mercuric iodide in C2/m, monoclinic (spin-unpolarized) was studied in rev-vdW-DF2, where its density ρ equals 6.33 g/cm^3. Experiment gives HgI2 (P42/nmc) a density of 6.4 g/cm³ (300 K).
LiNiH$_2$ in P4/mmm, tetragonal was studied in PBE, where its B$_0$ equals 108 GPa.
strontium copper tungstate in I4/m, tetragonal was studied in rSCAN, where its largest on-site spin moment equals 0.683 μ_B. In the lab, Sr2CuWO6 (I4/m) shows an ordered moment of 0.57 μB (for Cu, at 3 K, by neutron diffraction, on a powder).
BaSr$_3$Pd in Pm$\bar{3}$m, cubic was studied in r2SCAN, where its maximum local magnetic moment equals 0.09 μ_B, its magnetisation μ$_{0M}$ equals 0.02 T and its spin polarization ratio at the Fermi energy (absolute value) equals 34 %.